Computed values

With r²SCAN, we obtain for Y2Ag2In3 (space group C2/m) a mean atomic volume of 23.4 A^3/atom. With r²SCAN, we obtain for Zr3Pd (space group Pm-3n) a mean atomic volume of 20.5 A^3/atom. With MS2, we obtain for TiRu4Al3 (space group P4/mmm) a mean atomic volume of 13.5 A^3/atom. Calculations on TiZrTaSe6 (space group P3m1) with BEEF-vdW yield a mean atomic volume of 25.1 A^3/atom. Calculations on LuCuSi (space group P63mc) with LDA yield a mean atomic volume of 16.1 A^3/atom. In the lab, LuCuSi (P63/mmc) shows a volume of 17.33 Å³/atom (diffraction). Calculations on CdZn2SSe2 (space group Cm) with r2SCAN+D3(BJ)-ATM yield a mean atomic volume of 23.2 A^3/atom. Calculations on AgNiCo3O8 (space group C2/m) with r2SCAN+U yield a mean atomic volume of 11.5 A^3/atom. With r2SCAN+U+rVV10, we obtain for ScVO2Cl2 (space group Pmm2) a mean atomic volume of 17.4 A^3/atom. Calculations on Cu2HgPbS4 (space group I-42m) (-1% biaxial strain in the (001) plane) with r²SCAN yield a mean atomic volume of 22.1 A^3/atom. Calculations on Pb5Bi2Se2S6 (space group P-3m1) with r2SCAN+rVV10 yield a mean atomic volume of 26.8 A^3/atom. Calculations on CoBe (space group Pm-3m) with r²SCAN yield a mean atomic volume of 8.5 A^3/atom. In the lab, it shows a volume of 8.85 Å³/atom (diffraction). With HSE, we obtain for Pb2TiO4 (space group I4/mmm) (at 12 GPa) a mean atomic volume of 13.0 A^3/atom.